Simulation summary

- La2Pd3CuSi4 in P-4m2: r²SCAN absorption cross section per particle volume (C_abs/V) for a small sphere immersed in water, 400 to 700 nm 22 μm²/μm³, absorption cross section per particle volume (C_abs/V) for a small sphere immersed in water, 700 to 1350 nm 7.4 μm²/μm³
- LaPtGe3 in I4mm: r²SCAN N(E_F) including spin-orbit coupling 0.25 per eV per atom
- monoclinic Ba2CoSi2O7, temperature: 600 K: r²SCAN+U third-order anharmonic force in classically sampled thermal configurations as a percent of the harmonic force 21, percentage share of four-phonon interactions in the scattering of heat-conducting phonons 14, 100 × κ_C/(κ_P + κ_C) 28
- Hf2TiSe4Te2 in P3m1, strained +2.25% in shear between [11-20] and [0001]: r²SCAN+D3(BJ) average nearest-neighbor distance ⟨d_NN⟩ 2.672 Å, d_min(Hf–first shell) 2.641 Å, maximum first-shell Hf–neighbour separation r_max 2.869 Å
- T-yttrium tantalate in I4_1/a, O interstitial (O_i), growth conditions giving the lowest defect formation energy: r²SCAN with HSE06 band edges formation energy E_f of the defect with charge +2 for a Fermi level at the top of the valence band 1.14 eV, formation energy E_f of the defect with charge +1 for a Fermi level at the top of the valence band 1.93 eV, formation energy E_f of the defect with charge 0 for a Fermi level at the top of the valence band 2.87 eV, formation energy E_f of the defect with charge -1 for a Fermi level at the top of the valence band 5.40 eV, formation energy E_f of the defect with charge -2 for a Fermi level at the top of the valence band 7.72 eV
- Sm3Tl5 in Cmcm: r²SCAN modulus of rigidity 25.1 GPa, elastic modulus 66.1 GPa, transverse contraction ratio 0.32, ρ 11.1 g/cm3, bulk modulus (K) 59.6 GPa, universal elastic anisotropy index 0.17
- amorphous Al0.6Sc0.4O1.5 on GaN: dielectric-dependent PBE0 (remark: a learned potential made the glass) calculated E_g (insulator) 6.516 eV
- Cu3PSe2S2 in Pmn21, (010) surface, ending in Cu2S2 over CuPSe: r²SCAN displacement of surface sulfur atoms away from the middle of the slab 0.08 Å, displacement of surface copper atoms away from the middle of the slab -0.67 Å
- Si(PO4)(OH) in C2/c, electrons: r²SCAN + SOC maximum S²σ/τ at room temperature 2.9 ×10¹⁰ W/(m K² s), maximum S²σ/τ at 600 K 8.0 ×10¹⁰ W/(m K² s), maximum S²σ/τ at 900 K 14 ×10¹⁰ W/(m K² s)
- CdZn2Se3 in P3m1, pressure: 1.5 GPa: HSE wavenumber of the lowest-lying optical phonon at the Brillouin zone centre (negative if imaginary) 37.41 1/cm
- Sr5As2P6 in C2/m: r²SCAN+rVV10 average volume per atom 26.2 Å3/atom
- MnP-type zirconium monotelluride: r²SCAN modulus of rigidity 50 GPa, elastic modulus 126 GPa
- C18H20Cl6N2O2Pt in P-1: r²SCAN+rVV10 elastic constant C24 2.0 GPa, elastic constant C25 -0.9 GPa, elastic constant C26 2.2 GPa, elastic constant C34 -4.5 GPa, elastic constant C35 0.1 GPa, elastic constant C36 3.6 GPa
- NbVCSe2 in P3m1: HSE calculated VBM–CBM gap 0.00 eV
- Sm/InAs(110) Schottky contact: r²SCAN energy per unit interface area -2.43 J/m²
- alpha-quartz-type gallium orthoarsenate: r²SCAN single-particle level of the hole polaron measured from the VBM 2.17 eV, STH binding energy 0.88 eV
- NbV5Sb2 in P-4m2: r²SCAN absolute value of eQV_zz/h at the antimony nucleus 43.6 MHz, highest Sb NQR frequency 13.0 MHz
- La2Pd5Sn2 in P4/mmm: r²SCAN unscreened Drude plasma energy 4.10 eV, lowest plasmon energy 11.41 eV, localized surface plasmon resonance quality factor −ε_1/ε_2 at 633 nm 0.15, solar energy absorption of an opaque layer 45 %, visible light transmittance of a 10 nm film 32 %, width of the hyperbolic region 0.00 eV
- Ag2MgGeO4 in I-4: HSE calculated VBM–CBM gap 1.98 eV
- CrNbF6 in I4/mmm: r²SCAN+U energy separation to the next valence band of the same spin 0.43 eV
- SnGe2O6 in C2/c, p-type transport: HSE06 + SOC S at carrier concentration 1e+18 cm⁻³ and T = 900 K 840 μV/K, S at carrier concentration 1e+19 cm⁻³ and T = 900 K 642 μV/K, S at carrier concentration 1e+20 cm⁻³ and T = 900 K 444 μV/K, S at carrier concentration 1e+21 cm⁻³ and T = 900 K 250 μV/K
- GdTiGe in P4/nmm: r²SCAN elastic constant C11 146 GPa, elastic constant C12 75.4 GPa, elastic constant C13 43.3 GPa, elastic constant C33 166 GPa, elastic constant C44 57.8 GPa, elastic constant C66 89.0 GPa
- MnPdGe in P-62m: r²SCAN max. atomic moment 3.90 Bohr magnetons, spontaneous magnetization 0.922 T, magnitude of the spin polarisation P at the Fermi energy 1 %, energy advantage of parallel spin alignment over the best alternative arrangement 9 meV per magnetic atom [experiment: net moment 1.17 μB/atom (at 6 K)]
- Tb3WO6(BO3) in P6_3: r²SCAN (remark: 4f levels left out) band gap pressure coefficient 5.7 meV/GPa, calculated dE_g/d ln V -0.80 eV, calculated direct band gap deformation potential ∂E_g,dir/∂ln V -0.66 eV, bulk modulus (K) 140 GPa
- BiMg2FeO6 in R3: r²SCAN+U incompressibility 160 GPa
- beta-mercuric sulfide in F-43m, conduction electrons: HSE06 + SOC maximum S²σ/τ at room temperature 0.77 ×10¹⁰ W/(m K² s), maximum S²σ/τ at 600 K 2.2 ×10¹⁰ W/(m K² s), maximum S²σ/τ at 900 K 4.3 ×10¹⁰ W/(m K² s)
- YSb3Te6 in R3m: derived from G0W0@HSE06 E_g(G0W0) − E_g(HSE06) 0.10 eV
- La3Y2Sn3 in P6_3/mcm, substitutional Bi on the Sn site (Bi_Sn), substitution level 1/12: GGA-PBEsol energy of substitution -0.23 eV
- RbNa2SmI6 in R3: r²SCAN Fröhlich-model mass m* of valence-band holes 2.6 m0, Frohlich mass (electron) 6.2 m0
- defect chalcopyrite zinc gallium telluride in I-4, substitutional F on the Te site (F_Te), growth conditions giving the lowest defect formation energy: r²SCAN+rVV10 with HSE06 band edges (remark: further charges may be stable) formation energy E_f of the defect with charge +1 for a Fermi level at the top of the valence band 0.95 eV, formation energy E_f of the defect with charge -1 for a Fermi level at the top of the valence band 2.75 eV
- C7NBrF4 in Pna21: r²SCAN+rVV10 absolute value of eQV_zz/h at the bromine nucleus 637 MHz, highest Br NQR frequency 320 MHz
- Li3Ti4O8 in Pmm2: r²SCAN magnetic moment 0.01 μ_B/atom